First-principles data

- GaBNP in P3m1, No. 156, biaxially strained by +3.6% in the (0001) plane: AM05 V/N 12.5 Å³ per atom
- w-BN in P63mc: DFT (r2SCAN) V/N 5.9 Å³ per atom [experiment: BN (F-43m): volume 5.91 Å³/atom (diffraction)]
- Cs3 H5 Zn1 in No. 140: DFT (r2SCAN) V/N 23.1 Å³ per atom
- IrScSi in P-62m, No. 189: DFT (r2SCAN) V/N 15.6 Å³ per atom
- MgCuAcS$_{3}$ in Cmcm, No. 63: HSEsol V/N 19.6 Å³ per atom
- Na2S3O10 in C2: DFT (r2SCAN) V/N 17.1 Å³ per atom
- Ga$_{2}$Tc$_{4}$Ac in Cmmm, No. 65: DFT (r2SCAN) V/N 18.8 Å³ per atom
- AlMgNaF$_{6}$ in Imma, No. 74: DFT (r2SCAN) V/N 13.6 Å³ per atom
- K3WO3F3 in I4mm: r2SCAN+rVV10 V/N 17.5 Å³ per atom
- AlCsH$_{5}$As$_{3}$O$_{12}$ in Cc, No. 9: DFT (r2SCAN) V/N 11.8 Å³ per atom [experiment: volume 11.69 Å³/atom (293 K, diffraction)]
- Cd2C in Fm-3m: PBE+D3(BJ) V/N 16.2 Å³ per atom
- FeGdC$_{2}$ in Amm2, No. 38: DFT (r2SCAN) V/N 12.7 Å³ per atom